Simulation summary

Calculations on iridium tribromide (IrBr3) (space group C2/m, No. 12) with r2SCAN+rVV10 yield a vibrational entropy (50 K) of 21.6 J/(mol K), a vibrational entropy (100 K) of 57.2 J/(mol K), a vibrational entropy (200 K) of 112.8 J/(mol K), a vibrational entropy (298 K) of 149.6 J/(mol K), a vibrational entropy (600 K) of 217.6 J/(mol K) and a vibrational entropy (1000 K) of 268.0 J/(mol K). Experiment gives it a standard entropy of 127.6 J/(mol K) (298.15 K).

With DFT (r2SCAN), we obtain for La3Pd4Zn4 (space group Immm, No. 71) an isochoric heat capacity (50 K) of 138 J/(mol K), an isochoric heat capacity (100 K) of 221 J/(mol K), an isochoric heat capacity (200 K) of 260 J/(mol K), an isochoric heat capacity (298 K) of 267 J/(mol K), an isochoric heat capacity (600 K) of 273 J/(mol K) and an isochoric heat capacity (1000 K) of 274 J/(mol K).

Calculations on Hf2ON2 (space group I4/mmm) with DFT (r2SCAN) yield a vibrational entropy (50 K) of 9.0 J/(mol K), a vibrational entropy (100 K) of 30.0 J/(mol K), a vibrational entropy (200 K) of 71.5 J/(mol K), a vibrational entropy (298 K) of 105.5 J/(mol K), a vibrational entropy (600 K) of 179.0 J/(mol K) and a vibrational entropy (1000 K) of 239.0 J/(mol K).

With DFT (r2SCAN), we obtain for MgIr2Si2 (space group I4/mmm, No. 139) an energy above hull of 87 meV/atom, a cohesive energy of 5.72 eV/atom, a states at Fermi level of 0.36 per eV per atom, an unenhanced Sommerfeld coefficient of 4.20 mJ/(mol K²), a density of 9.92 g/cm³ and a formation energy with spin-orbit coupling of -0.643 eV/atom.

With DFT (r2SCAN), we obtain for 6H-CaAlSi (space group P63/mmc, No. 194) an isochoric heat capacity (50 K) of 15.6 J/(mol K), an isochoric heat capacity (100 K) of 38.7 J/(mol K), an isochoric heat capacity (200 K) of 59.7 J/(mol K), an isochoric heat capacity (298 K) of 66.9 J/(mol K), an isochoric heat capacity (600 K) of 72.6 J/(mol K) and an isochoric heat capacity (1000 K) of 74.1 J/(mol K).

With DFT (r2SCAN), we obtain for Fe2CoPt2 (space group C2/m, No. 12) an energy above hull of 72 meV/atom, a cohesive energy of 5.31 eV/atom, a states at Fermi level of 0.55 per eV per atom, an unenhanced Sommerfeld coefficient of 6.45 mJ/(mol K²), a density of 13.88 g/cm³ and a formation energy with spin-orbit coupling of -0.216 eV/atom.

Calculations on a Ta4NiP(101) slab (space group P4/mcc, No. 124) (d_slab = 5.7 Å) with PBEsol+DMFT yield an electronic heat capacity coefficient γ of 19.980 mJ/(mol K²).

Calculations on Zr6CoSb2 (space group P-62m, No. 189) with DFT (r2SCAN) yield an energy above hull of 0.0 meV/atom, a cohesive energy of 5.49 eV/atom, a states at Fermi level of 0.66 per eV per atom, an unenhanced Sommerfeld coefficient of 13.95 mJ/(mol K²), a density of 7.38 g/cm³ and a formation energy with spin-orbit coupling of -0.610 eV/atom.

With PBEsol+DMFT, we obtain for CuBSe2 (space group C2/m, No. 12) an electronic heat capacity coefficient γ of 1.760 mJ/(mol K²).

Calculations on a NiHfAs2(100) slab (space group P4/nmm, No. 129) (d_slab = 5.7 Å) with PBEsol+DMFT yield an electronic heat capacity coefficient γ of 5.108 mJ/(mol K²).

Calculations on Mn2RuSi (space group F-43m, No. 216) with DFT (r2SCAN) yield a vibrational entropy (50 K) of 6.8 J/(mol K), a vibrational entropy (100 K) of 28.8 J/(mol K), a vibrational entropy (200 K) of 75.2 J/(mol K), a vibrational entropy (298 K) of 109.6 J/(mol K), a vibrational entropy (600 K) of 175.6 J/(mol K) and a vibrational entropy (1000 K) of 225.6 J/(mol K).

With DFT (r2SCAN), we obtain for Mg3(BO3)F3 (space group P63/m) a vibrational entropy (50 K) of 3 J/(mol K), a vibrational entropy (100 K) of 22 J/(mol K), a vibrational entropy (200 K) of 86 J/(mol K), a vibrational entropy (298 K) of 148 J/(mol K), a vibrational entropy (600 K) of 288 J/(mol K) and a vibrational entropy (1000 K) of 406 J/(mol K).

Calculations on Co3Ga (space group Pmmn, No. 59) with DFT (r2SCAN) yield an energy above hull of 60 meV/atom, a cohesive energy of 4.29 eV/atom, a states at Fermi level of 0.69 per eV per atom, an unenhanced Sommerfeld coefficient of 6.48 mJ/(mol K²) and a density of 9.01 g/cm³.

With DFT (r2SCAN), we obtain for CoIr3 (space group Pmmm, No. 47) an energy above hull of 26 meV/atom, a cohesive energy of 6.50 eV/atom, a states at Fermi level of 0.82 per eV per atom, an unenhanced Sommerfeld coefficient of 7.76 mJ/(mol K²), a density of 19.56 g/cm³ and a formation energy with spin-orbit coupling of 0.019 eV/atom.

With DFT (r2SCAN), we obtain for iron monoaluminide (FeAl) (space group P4/mmm, No. 123) a vibrational entropy (50 K) of 2.8 J/(mol K), a vibrational entropy (100 K) of 11.8 J/(mol K), a vibrational entropy (200 K) of 32.8 J/(mol K), a vibrational entropy (298 K) of 49.2 J/(mol K), a vibrational entropy (600 K) of 81.8 J/(mol K) and a vibrational entropy (1000 K) of 106.8 J/(mol K).

With r2SCAN+rVV10, we obtain for In2AlAsSe3 (space group Cm, No. 8) a vibrational entropy (50 K) of 43.4 J/(mol K), a vibrational entropy (100 K) of 104.3 J/(mol K), a vibrational entropy (200 K) of 196.7 J/(mol K), a vibrational entropy (298 K) of 259.7 J/(mol K), a vibrational entropy (600 K) of 377.3 J/(mol K) and a vibrational entropy (1000 K) of 465.5 J/(mol K).

Calculations on Co2Ni5Cu2 (space group C2/m, No. 12) with DFT (r2SCAN) yield an energy above hull of 51 meV/atom, a cohesive energy of 4.46 eV/atom, a states at Fermi level of 0.79 per eV per atom, an unenhanced Sommerfeld coefficient of 16.65 mJ/(mol K²) and a density of 9.24 g/cm³.

With DFT (r2SCAN), we obtain for Nb5SiB2 (space group I4/mcm) an energy above hull of 0.0 meV/atom, a cohesive energy of 6.88 eV/atom, a states at Fermi level of 0.37 per eV per atom, an unenhanced Sommerfeld coefficient of 7.04 mJ/(mol K²) and a density of 7.52 g/cm³.

Calculations on Li4AgNp3Se8 (space group R-3m) with DFT (r2SCAN) yield an energy above hull of 24 meV/atom, a cohesive energy of 4.12 eV/atom, a states at Fermi level of 0.23 per eV per atom, an unenhanced Sommerfeld coefficient of 8.6 mJ/(mol K²), a density of 6.56 g/cm³ and a formation energy with spin-orbit coupling of -1.441 eV/atom.

Calculations on W3TiSi8 (space group P4/mmm) with PBEsol+DMFT yield an electronic heat capacity coefficient γ of 6.05 mJ/(mol K²).

With PET-OMAD-S (machine-learned potential), we obtain for 3C-carborundum (SiC) (space group F-43m, No. 216) a mean linear thermal expansion coefficient at 300 K of 2.398 10⁻⁶/K, a mean Grüneisen parameter at 300 K of 0.696, a heat capacity at constant pressure at 300 K of 27.46 J/(mol K) and an entropy at 298.15 K of 17.318 J/(mol K). As measured, it has a linear thermal expansion coefficient of 4.5 10⁻⁶/K (β, 293 to 1273 K, whisker), a heat capacity of 26.6 J/(mol K) (3C, polycrystal, 298 K, CVD, commercial PureSiC grade) and a standard entropy of 17 J/(mol K) (298.15 K, evaluated compilation). As measured, SiC (phase not stated) has a Grüneisen parameter of 0.76 (300 K).

Calculations on CaCu4Zn4 (space group I4/m) with DFT (r2SCAN) yield an energy above hull of 81 meV/atom, a cohesive energy of 2.72 eV/atom, a states at Fermi level of 0.37 per eV per atom, an unenhanced Sommerfeld coefficient of 7.83 mJ/(mol K²) and a density of 6.31 g/cm³.

With PBEsol+DMFT, we obtain for a CaNbO3(001) slab (space group Pnma, No. 62) (d_slab = 5.5 Å) an electronic heat capacity coefficient γ of 8.800 mJ/(mol K²).

With DFT (r2SCAN), we obtain for Mg2RuIn (space group Immm, No. 71) an energy above hull of 48 meV/atom, a cohesive energy of 3.14 eV/atom, a states at Fermi level of 0.25 per eV per atom, an unenhanced Sommerfeld coefficient of 2.40 mJ/(mol K²) and a density of 6.17 g/cm³.